## NaMnCrF6 [P-31c]
DFT-PBE results
cell volume per atom: 12.7 Å^3/atom
observed: NaMnCrF6 (P321): volume 12.98 Å³/atom (diffraction)